Computed values

## AsSBr (P-1)
vdW-DF results
remark: doubtful: the cells may differ in a second way, such as a distortion that only some of them made, so their differences needn't come from the stated change
m_h* (harmonic average over directions): 1.032 m_e

## CaMg2Au2Al2 (R-3m)
r2SCAN meta-GGA results
perceptual lightness L*: 73
a*: 17
b* coordinate in CIELAB colour space: -1
colour coordinate C* (CIELAB): 17

## Ac2AgO4 (I4/mmm)
r2SCAN meta-GGA results
real part ε_1 of the complex permittivity for 633 nm light: 1.8
Im(ε) at 633 nm: 0.67

## Sb in place of Si at the interface of NiSi(010) on Si(001), 0.84×10¹⁴ per cm²
r2SCAN meta-GGA results
remark: the reference site may not be converged; an idealized interface; this method failed its lab check
segregation energy relative to bulk silicon: -0.75 eV
bulk-to-interface segregation energy ΔE_seg (NiSi bulk reference): -1.19 eV

## MgTa2Pt9 (P4/mmm)
r2SCAN meta-GGA results
density of states at the Fermi energy including spin-orbit interaction: 0.09 per eV per atom
cohesive energy including spin-orbit coupling: 5.98 eV per atom

## Na3LiAg4Cl8 (R-3m)
r2SCAN meta-GGA results
energy above the convex hull: 18 meV per atom
E_coh: 3.02 eV per atom
density ρ: 3.88 g cm⁻³

## SrGa2SnO6 (R-3)
r2SCAN meta-GGA results
clamped-ion dielectric permittivity ε(∞): 3.24
ionic dielectric constant: 6.93
refractive index: 1.80
Δn: 0.170
normal-incidence reflectivity from ε_∞: 0.082
clamped-ion polarisability: 14.2 Å³ per formula unit

## BaTiV2O8 (C2/m)
r2SCAN meta-GGA results
m*_DOS (electrons): 1.6 m_e
conduction band effective density of states N_c at 300 K: 4.9e+19 cm^-3
spacing of the two lowest CBs: 0.41 eV
effective mass (holes): 2.9 m_e
effective hole mass for density of states calculations: 4.7 m_e
VB effective density of states at 300 K: 2.5e+20 cm^-3

## spinel CdCr2O4
SCAN results
remark: without LO-TO splitting
ω_max(Γ): 695 1/cm
experiment: highest zone-centre phonon = 647 cm⁻¹ (cubic spinel, single crystal, 290 K, Raman scattering)

## Ag5CoSn2 (R3m)
DFT (PBEsol) results
density ρ: 10.10 g cm⁻³
average distance from each atom to its closest neighbor: 2.742 Å
cell length a: 4.590 Å
c: 22.59 Å
mean Co-site bond distance (CN = 8): 2.756 Å

## Ag2As3 (C2/m), free holes
r2SCAN with spin–orbit coupling results
remark: The undoped crystal's own electrons and holes change the coefficient by 10 μV/K or more up to 10¹⁹ per cm³ at 600 K and up to 10²⁰ at 900 K, and the second set's often at heavier doping and lower temperature too. Those values, of which some even have their sign reversed, hang on the gap, and on giving electrons and holes the same relaxation time. r2SCAN usually makes a gap too narrow. HSE06 gives these bands a gap of 0.75 eV
thermopower S with 1e+18 carriers/cm³ at 300 K: 599 μV K⁻¹
thermopower S with 1e+19 carriers/cm³ at 300 K: 402 μV K⁻¹
thermopower S with 1e+20 carriers/cm³ at 300 K: 210 μV K⁻¹
thermopower S with 1e+21 carriers/cm³ at 300 K: 59 μV K⁻¹

## Ba2Ir3O9 (I23)
BLYP results
remark: doubtful: it includes the strain energy of another functional's geometry
formation energy: -1.63 eV per atom

## SrCuAu (P-6m2)
r2SCAN meta-GGA results
ρλ product along the least favorable axis: 23.6 ×10⁻¹⁶ Ω m²

## Si3Ge2Sn (I-4m2), at p = 1 GPa
r2SCAN meta-GGA results
cell length a: 4.000 Å
c: 17.09 Å
density ρ: 4.228 g cm⁻³
average distance from each atom to its closest neighbor: 2.426 Å
shortest center-to-vertex distance in the Ge coordination polyhedron: 2.408 Å
largest Ge–ligand distance in the first coordination shell: 2.579 Å

## Sr3Co4Ge4 (I-43m)
r2SCAN meta-GGA results
Sr-4d N(E_F) per eV per Sr atom: 0.16
Co-3d N(E_F) per eV per Co atom: 0.41
Ge-4s N(E_F) per eV per Ge atom: 0.008
Ge-4p N(E_F) per eV per Ge atom: 0.15

## Y2C2Se (C2/c)
r2SCAN meta-GGA results
Im ε_inter at ħω = 3 eV: 7.3
Im ε_inter at ħω = 5 eV: 6.1